Simulation summary

Compound; Space group; Case; Method; Remark; Result; experimental value
CsAuTl; P21/c, no. 14; -; DFT (r2SCAN); -; computed band gap 0.0 eV; -
MnSnSe4; P-1, no. 2; -; BEEF-vdW; -; mean atomic volume 26 Å³/atom; -
Co6NiPd; Fm-3m, no. 225; double counting: fixed, bands: pbesol, kelvin: 600; PBEsol+DMFT at 600 K with a fixed double counting; -; "magnetic-ion contribution to the states at the poorer edge of the DMFT gap (0 if there is no gap or a wide band sets it) 0.00 %; mean long-time local moment on cobalt in dynamical mean-field theory 1.05 μB"; -
FeB2; Pnma, no. 62; -; DFT (r2SCAN); -; "distance to the convex hull 40 meV atom⁻¹; atomization energy per atom 5.82 eV/atom; mass density 6.06 g cm⁻³"; -
Rb2TlCrBr6; P21/c, no. 14; -; r2SCAN+U+rVV10; -; "Rb 4p PDOS per atom integrated over occupied states 6.0; centre of gravity of the occupied Rb 4p states with respect to the top of the valence band -9.55 eV; Tl 6s PDOS per atom integrated over occupied states 1.9; centre of gravity of the occupied Tl 6s states with respect to the top of the valence band -3.45 eV; Tl 6p PDOS per atom integrated over occupied states 0.9; Cr 3d PDOS per atom integrated over occupied states 4.5"; -
L12 AuCu3; -; -; MS-B86bl; -; N(E) within ~0.4 eV of EF 0.295 states/eV per atom; -
Ba2BiNbO6; R-3; -1% biaxial strain in the (0001) plane; DFT (r2SCAN); -; out-of-plane strain normal to (0001) 1.078 %; -
Ca2Bi2O7; Imma, no. 74; -; DFT (r2SCAN); -; compression modulus 122 GPa; -
LaMg8Ni4; I4/mmm; -; DFT (r2SCAN); -; "imaginary part of the interband dielectric function at 0.5 eV 139; imaginary part of the interband dielectric function at 0.75 eV 66; imaginary part of the interband dielectric function at 1 eV 34; imaginary part of the interband dielectric function at 1.25 eV 23; imaginary part of the interband dielectric function at 1.5 eV 18; imaginary part of the interband dielectric function at 2 eV 17"; -
BiNi2Se3; P-3m1; -; DFT (r2SCAN); -; maximum spin moment within an atomic sphere 1.07 μB; -
MgV2O4; I41/a, no. 88; -; r2SCAN+U; -; mean atomic volume 11 Å³/atom; MgV2O4 (Fd-3m): volume 10.66 Å³/atom (diffraction)
Ba4O3; P-43m; holes; HSE06 with spin–orbit coupling; -; "absolute Seebeck coefficient S(T = 300 K) at doping level N = 1e+18 cm⁻³ 537 μV/K; absolute Seebeck coefficient S(T = 300 K) at doping level N = 1e+19 cm⁻³ 340 μV/K; absolute Seebeck coefficient S(T = 300 K) at doping level N = 1e+20 cm⁻³ 159 μV/K; absolute Seebeck coefficient S(T = 300 K) at doping level N = 1e+21 cm⁻³ 61 μV/K"; -
Cs3Cu20Te13; Fm-3, no. 202; -; DFT (r2SCAN); -; "distance between nearest copper atoms 2.59 Å; nearest-neighbour bond length d(Cu–Te) 2.60 Å; nearest-neighbour bond length d(Cs–Cu) 3.74 Å; nearest-neighbour bond length d(Cs–Te) 4.06 Å"; -
C18H14F4I2N4; C2/m, no. 12; -; hybrid DFT (HSE06); -; computed band gap 3.7 eV; -
Cu6SnO8; Fm-3m; -; DFT (r2SCAN); -; "ratio of bulk modulus to shear modulus 3.63; longitudinal elastic wave velocity (vl) 6.14 km s⁻¹; shear-wave speed cs 2.76 km s⁻¹; average elastic wave velocity vm 3.11 km s⁻¹; Debye temperature 396 K; minimum phonon thermal conductivity 1.2 W/m·K"; -
ordered MoSe1.5S0.5; P3m1, no. 156; -; r2SCAN+rVV10; -; "root mean square atomic displacement (Mo, ∥ c, 298 K) 0.077 Å; u_rms,⊥c(Mo, 298 K) 0.061 Å; root mean square atomic displacement (Se, ∥ c, 298 K) 0.080 Å; u_rms,⊥c(Se, 298 K) 0.072 Å; root mean square atomic displacement (S, ∥ c, 298 K) 0.081 Å; u_rms,⊥c(S, 298 K) 0.075 Å"; -
SrIn4Sn4; P42/nmc, no. 137; -; DFT (r2SCAN); -; "distance between nearest indium atoms 2.84 Å; distance between nearest tin atoms 3.09 Å; nearest-neighbour bond length d(Sr–Sn) 3.69 Å"; -
TaNbV2Ni2; Amm2, no. 38; -; DFT (r2SCAN); -; "magnitude of e²qQ/h at the Nb site 6.17 MHz; highest Nb NQR frequency 0.978 MHz"; -
CmHI2; R3m, no. 160; -; r2SCAN+rVV10; -; "per-atom curium 6d orbital population (occupied states) 2.1; per-atom curium 5f orbital population (occupied states) 7.1; centre of the filled Cm 5f band with respect to the valence band maximum -2.39 eV; H 1s PDOS per atom integrated over occupied states 1.1; centre of gravity of the occupied H 1s states with respect to the top of the valence band -2.49 eV; I 5p PDOS per atom integrated over occupied states 5.1"; -
Nd3CuSiS7; P63, no. 173; -; DFT (r2SCAN); -; "upper limit of the phonon spectrum 567 cm-1; highest LO phonon frequency at Γ 567 cm-1; DOS-weighted average phonon frequency ωav 218 cm-1; first-moment Debye temperature 418 K; largest gap in the vibrational density of states (VDOS) 96 cm-1; E_ZPE 40.6 meV atom⁻¹"; -
CoPt2; Cm, no. 8; -; r2SCAN with spin–orbit coupling; -; spin-only saturation magnetization μ₀M_s 0.78 T; -
AgCu3In4Te8; P1, no. 1; positive charge carriers (holes); HSE06 with spin–orbit coupling; -; "absolute Seebeck coefficient S(T = 900 K) at doping level N = 1e+18 cm⁻³ 499 μV/K; absolute Seebeck coefficient S(T = 900 K) at doping level N = 1e+19 cm⁻³ 393 μV/K; absolute Seebeck coefficient S(T = 900 K) at doping level N = 1e+20 cm⁻³ 208 μV/K; absolute Seebeck coefficient S(T = 900 K) at doping level N = 1e+21 cm⁻³ 75 μV/K"; -
Be2PN3; Cmc21, no. 36; nitrogen vacancy, site 8b, x/a = 0.16, y/b = 0.17, z/c = 0.38; r2SCAN with HSE06 band edges; further charges may be stable; "ZPL (h⁺ capture at q = -1) 4.49 eV; reorganization energy for hole capture by the q = -1 defect 1.17 eV; average vibrational quantum for hole capture by a center of charge -1 78 meV; Huang–Rhys factor S (lower bound, hole capture, q = -1) 15.1; classical energy barrier for hole capture by multiphonon emission at charge -1 2.34 eV; vertical emission energy for radiative hole capture by the -1 state 3.31 eV"; -
V3Sb4; C2/m, no. 12; -; r2SCAN+rVV10; -; mean atomic volume 21 Å³/atom; -
PtF3; R-3; -; DFT (r2SCAN); -; "Pt 5d PDOS per atom integrated over occupied states 7.8; centre of gravity of the occupied Pt 5d states with respect to the top of the valence band -2.84 eV; F 2p PDOS per atom integrated over occupied states 5.5; centre of gravity of the occupied F 2p states with respect to the top of the valence band -4.97 eV"; -
TiSn2Se6; C2/m; -; r2SCAN+rVV10 shifted to the HSE06 gap; -; "RI at 589 nm (along b) 3.00; principal refractive index at 589 nm (axis inclined 12° to c) 2.91; refractive index at 589 nm for light polarized at 26° to a 3.36"; -
CaAgPO4; Cmcm, no. 63; (010) slab, outermost layer a half layer of O, subsurface Ag, from the bulk band edges; DFT (r2SCAN); -; conduction band minimum below the vacuum level 4.0 eV; -
Ca; Im-3m, no. 229; -; DFT (PBEsol); -; mean atomic volume 40 Å³/atom; Ca (Fm-3m): volume 43.34 Å³/atom (diffraction)
AuCu3-type YbSn3; -; -; DFT (r2SCAN); -; "imaginary part of the interband dielectric function at 3 eV 9.2; imaginary part of the interband dielectric function at 5 eV 6.3"; -
CoTi2O5; Cmcm; -; r2SCAN+U; -; "stiffness matrix element C11 330 GPa; stiffness matrix element C12 164 GPa; stiffness matrix element C13 121 GPa; stiffness matrix element C22 292 GPa; stiffness matrix element C23 118 GPa; stiffness matrix element C33 278 GPa"; -
LiCuIn2Se4; I-42m, no. 121; -; evGW@r2SCAN; -; computed band gap 1.0 eV; LiCuIn2Se4 (alloy, I-42d): band gap 1.5 eV
C12H7NO3; P-1; -; r2SCAN+rVV10 shifted to the HSE06 gap; -; "zero-frequency electronic refractive index 1.98; optical permittivity ε_opt 3.91; index of refraction at 589 nm 2.13; optical birefringence (λ → ∞) 0.818; birefringence Δn at 589 nm 1.092; direct-transition absorption onset at α = 1 × 10⁴ cm⁻¹ 2.96 eV"; -